First-principles data

fcc Ca (Fm-3m, no. 225), under an applied pressure of 1 GPa | MEAM (force field) | average volume per atom: 41 Å^3/atom [measured: Ca (Fm-3m) at ambient pressure: volume = 43.34 Å³/atom (diffraction)]
ZrO2, (010)-cut slab, around 8 angstroms thick, outermost zirconium swapped out for titanium | PBE | E_vac − E_CBM: 2.7 eV